When CaNiSi2 in #166 is calculated with r2SCAN, the ρλ along the worst axis is 24.0 ×10⁻¹⁶ Ω m².

When YOBr on GeSe is calculated with r2SCAN+rVV10 with HSE06 band edges (remark: this method failed a lab check: barrier for holes), the band offset VBM(GeSe) − VBM(YOBr) is 3.08 eV.

We ran r2SCAN+rVV10 on La8As3TeSe4 in #166 and found that its occupied As 4p band centre relative to EF is -2.62 eV, its number of electrons in occupied 5s states per Te atom is 1.5, its occupied Te 5s band centre relative to EF is -12.12 eV, its number of electrons in occupied 5p states per Te atom is 4.3, its occupied Te 5p band centre relative to EF is -3.86 eV and its number of electrons in occupied 4p states per Se atom is 4.5.

We ran r2SCAN + SOC on valence-band holes in C6H12CaO14P2 in #2 (remark: The holes are so heavy that they may hop rather than move in bands, which the calculation assumes) and found that its thermopower at 900 K for a doping level of 1e+18 cm⁻³ is 811 μV K⁻¹, its thermopower at 900 K for a doping level of 1e+19 cm⁻³ is 613 μV K⁻¹, its thermopower at 900 K for a doping level of 1e+20 cm⁻³ is 414 μV K⁻¹ and its thermopower at 900 K for a doping level of 1e+21 cm⁻³ is 209 μV K⁻¹.

We ran r2SCAN shifted to the HSE06 gap on Ca3Ga2Si3O12 in Ia-3d and found that its direct optical absorption onset E_onset at 10 μm⁻¹ is 7.80 eV, its direct absorption coefficient at 589 nm is 0.00 per μm and its ideal PCE at 0.5 μm absorber thickness (direct transitions only) is 0.0 %.

When holes in Ba(N3)Cl in P21/m is calculated with r2SCAN + SOC (remark: The holes are so heavy that they may hop rather than move in bands, which the calculation assumes), the maximum S²σ/τ at 300 K is 13 ×10¹⁰ W/(m K² s), the maximum S²σ/τ at 600 K is 16 ×10¹⁰ W/(m K² s) and the maximum S²σ/τ at 900 K is 14 ×10¹⁰ W/(m K² s).

We ran r2SCAN+rVV10 shifted to the HSE06 gap on Na2PbCeSe4 in P2/m and found that its index of refraction at 31° to the a-axis for a wavelength of 589 nm is 2.82, its n at 589 nm along the indicatrix axis 12° from the crystallographic c axis is 3.07 and its refractive index along the b axis at 589 nm is 3.26.

When Co3PtSe8 in C2/m is calculated with r2SCAN+rVV10, the Re(ε) at 633 nm is 4.7 and the imaginary part of the dielectric constant at a wavelength of 633 nm is 16.

When a C-site vacancy in CH10AlFN2O6P2 in #63 (μi fixed by the host's decomposition phases) is calculated with r2SCAN+rVV10 with HSE06 band edges (remark: further charges may be stable), the formation energy in the +2 charge state with the Fermi level at the valence band maximum is -0.86 eV, the formation energy in the +1 charge state with the Fermi level at the valence band maximum is 0.84 eV, the formation energy in the 0 charge state with the Fermi level at the valence band maximum is 2.16 eV, the formation energy in the -1 charge state with the Fermi level at the valence band maximum is 8.07 eV and the formation energy in the -2 charge state with the Fermi level at the valence band maximum is 13.94 eV.

We ran r2SCAN on LaYSn6 in #123 and found that its elastic modulus c11 is 77.2 GPa, its elastic modulus c12 is 52.4 GPa, its elastic modulus c13 is 52.6 GPa, its elastic modulus c33 is 77.2 GPa, its elastic modulus c44 is 32.5 GPa and its elastic modulus c66 is 31.7 GPa.

In experiments on CaAlSiO4F (C2/c), the volume is 10.76 Å³/atom (diffraction). When titanite-type CaAlSiO4F is calculated with r2SCANh, the average volume per atom is 10.7 Å³ per atom.

When BiNb3O9 in #11 is calculated with r2SCAN (remark: has imaginary modes; without LO-TO splitting), the highest optical phonon frequency at Γ is 925 1/cm.

When Na3UO4 in I4/mmm is calculated with r2SCAN+U shifted to the HSE06 gap, the direct optical absorption onset E_onset at 1 μm⁻¹ is 5.34 eV, the calculated energy difference ΔE (absorption onset minus band gap) is 1.58 eV, the direct optical absorption onset E_onset at 10 μm⁻¹ is 5.61 eV, the direct absorption coefficient at 589 nm is 0.00 per μm and the ideal PCE at 0.5 μm absorber thickness (direct transitions only) is 0.0 %.

When a neutral O-site vacancy (site 4 of 4) in HFeO2 in #1 (simulation box of 32 atoms) is calculated with r2SCAN+rVV10, the calculated largest energy gap near the Fermi level is 1.462 eV and the calculated highest occupied to lowest unoccupied eigenvalue gap is 1.462 eV.

When LiSiBO4 in #82 is calculated with r2SCAN, the elastic modulus c16 is -3.6 GPa.

When CaZnGe2N4 in #82 is calculated with r2SCAN, the calculated direct gap Eg^dir is 2.24 eV.

We ran r2SCAN on SmCo9Si4 in #140 and found that its average net Bader charge per Sm atom is 1.67 e, its average net Bader charge per Co atom is -0.25 e and its average net Bader charge per Si atom is 0.14 e.

When Mn2O3 (Ia-3) is measured, the volume is 10.43 Å³/atom (diffraction). When Mn2O3 in #2 is calculated with r2SCAN+U, the average volume per atom is 11.4 Å³ per atom.

When VOBrCl in #5 is calculated with r2SCAN+U+rVV10, the average volume per atom is 20.0 Å³ per atom.

We ran LDA on BeSe in #194 and found that its hole effective mass (harmonic mean over directions) is 0.392 m_e.

When Fr3K(SeO3)2 in #164 is calculated with r2SCAN, the principal EFG component Vzz at the O site is 13.7 ×10²¹ V/m², the O quadrupolar asymmetry parameter ηQ is 0.07, the abs(CQ) for O is 8.51 MHz and the highest NQR transition frequency for O is 2.55 MHz.

When Li4BaSrO4 in #12 is calculated with PBEsol (remark: doubtful), the CBM effective mass is 0.86 m_e.

When NaH6PO6 in #19 is calculated with r2SCAN, the longest Na bond length in the first coordination shell is 2.494 Å.

We ran PBEsol on Ga2B3NP4 in #160 and found that its ΔHf is 0.03 eV per atom.

We ran HSE06 on ErPdAs2 in #129 (remark: not the ground state) and found that its average volume per atom is 19.9 Å³ per atom.

When BiPd2O4 in #2 is calculated with r2SCAN, the avg. Bader vol. (Bi) is 18.4 Å^3, the avg. Bader vol. (Pd) is 13.8 Å^3 and the avg. Bader vol. (O) is 11.1 Å^3.

When NdCuS2 in #14 is calculated with r2SCAN, the modulus of elasticity in shear is 42 GPa and the Young's modulus is 108 GPa.

We ran r2SCAN+rVV10 on C12H10N2PtS2 in #15 and found that its modulus of elasticity in shear is 4.7 GPa, its Young's modulus is 12.5 GPa, its ν is 0.33, its density is 2.51 g cm⁻³, its incompressibility K is 11.5 GPa and its elastic anisotropy index Aᵁ is 4.1.

When Ti4FeIr in #123 is calculated with r2SCAN, the avg. Bader vol. (Ti) is 11.9 Å^3, the avg. Bader vol. (Fe) is 17.9 Å^3 and the avg. Bader vol. (Ir) is 22.2 Å^3.

We ran r2SCAN on the (0001) surface of BiGaTeO6 in P312 and found that its surface ionisation energy is 5.55 eV.

When AgGaS2 (chalcopyrite, I-42d) is measured, the density is 4.72 g/cm³ (X-ray). We ran r2SCAN on AgGaS2 in #160 and found that its density is 5.261 g cm⁻³, its average nearest-neighbor distance is 2.437 Å, its cell length a is 3.571 Å, its lattice parameter c is 20.72 Å and its min. NN distance for Ag is 2.410 Å.

When N on O's site next to Si on Sc's site in cubic Sc2O3 in Ia-3 is calculated with PBE0 (remark: N_O–Si_Sc(+6) may not be converged; the host may rearrange around N_O–Si_Sc(+6)), the trap level Et − Ev (5+/6+) is 1.10 eV.